Calculated properties

Within vdW-DF3-opt2, CuMnO$_{2}$ (C2/m) is found to have a bulk modulus of 124 GPa. When it is measured, the bulk modulus is 116 GPa (monoclinic distorted delafossite, powder, synchrotron XRD in diamond anvil cell). Within HSE06 hybrid DFT, Ag$_{3}$As$_{11}$ (Cm) (-1% biaxial strain in the (001) plane) (remark: doubtful: a label or description may not fit the structure that was computed) is found to have a strain normal to the (001) plane of 0.705 %. Within r2SCAN+rVV10, Sr$_{3}$P$_{2}$S$_{8}$ (R$\bar{3}$c) is found to have a bulk modulus of 32 GPa. Within HSE06 + spin-orbit coupling, MgZrPt$_{2}$Sb$_{2}$ (I$\bar{4}$2d) is found to have a undoped conductivity over relaxation time (a, 300 K) of 6.7e-05 ×10¹⁸ per Ω m s, a undoped conductivity over relaxation time (a, 600 K) of 0.017 ×10¹⁸ per Ω m s, a undoped conductivity over relaxation time (a, 900 K) of 0.17 ×10¹⁸ per Ω m s, a undoped conductivity over relaxation time (c, 300 K) of 0.00014 ×10¹⁸ per Ω m s, a undoped conductivity over relaxation time (c, 600 K) of 0.028 ×10¹⁸ per Ω m s and a undoped conductivity over relaxation time (c, 900 K) of 0.22 ×10¹⁸ per Ω m s. A neutral tantalum antisite on the rhodium site (Ta$_{\mathrm{Rh}}$) in Ta$_{3}$Rh (Pm$\bar{3}$n) (32-atom cell) was studied in r2SCAN meta-GGA, where its mean outward shift of the defect site's first shell of neighbours equals 0.004 Å and its largest shift of a host atom equals 0.017 Å. Zr15VO32 (P1) was studied in r2SCAN+U and HSE06, where its highest polar longitudinal frequency equals 820 cm-1. SrRhSi$_{2}$ (P2$_{1}$/m) was studied in r2SCAN meta-GGA, where its mean Bader charge (Sr) equals 1.33 e, its mean Bader charge (Rh) equals -1.12 e and its mean Bader charge (Si) equals -0.10 e. Within HSE06 hybrid DFT, CsIn$_{2}$NpI$_{6}$ (R3) is found to have a calculated least direct gap of 2.77 eV.